Zn3PbS2Se2 in Cmm2, orthorhombic; HSE06; average volume per atom: 24.2 Å³ per atom
AlGaAsSb in P3m1, trigonal, -3.6% (0001) biaxial strain; mBEEF; average volume per atom: 24.4 Å³ per atom
In3Rh2 in P-3m1, trigonal; LDA; average volume per atom: 18.4 Å³ per atom
Zr6GeP2 in P-62m; r2SCAN; average volume per atom: 19.2 Å³ per atom
CdAuCuGeS3Te in P1, triclinic; PBEsol; average volume per atom: 22.4 Å³ per atom
AgFe2Sc5 in I4/mcm, tetragonal; r2SCAN; average volume per atom: 20.1 Å³ per atom
ZnAgPO4 in I-4, tetragonal; revM06; average volume per atom: 14.3 Å³ per atom [experiment: ZnAgPO4 (P21/c): volume = 14.08 Å³/atom (296 K, diffraction)]
Al3Pt2Ru2Ti in P4mm, tetragonal; r²SCAN+SOC; average volume per atom: 14.1 Å³ per atom
Sc4HgAs4Se in R3m, rhombohedral, [11-20] axis strained uniaxially by +3%; SevenNet-l3i5 (machine-learned potential); average volume per atom: 29.2 Å³ per atom
BaAg2Pd in Cmcm, +1.6% biaxial strain in the (100) plane; r2SCAN; average volume per atom: 25.4 Å³ per atom
BiNi2Te in P-6m2, hexagonal; r2SCAN; average volume per atom: 18.7 Å³ per atom
BiCu3S4 in P-43m, cubic; PET-MAD-S 1.6 (machine-learned potential); average volume per atom: 20.3 Å³ per atom